First-principles data

* wurtzite CuI (P63mc): PET-OMAD-S (machine-learned potential) bulk modulus 49 GPa [measured: CuI (F-43m): bulk modulus 36.6 GPa (powder, high-pressure neutron diffraction)]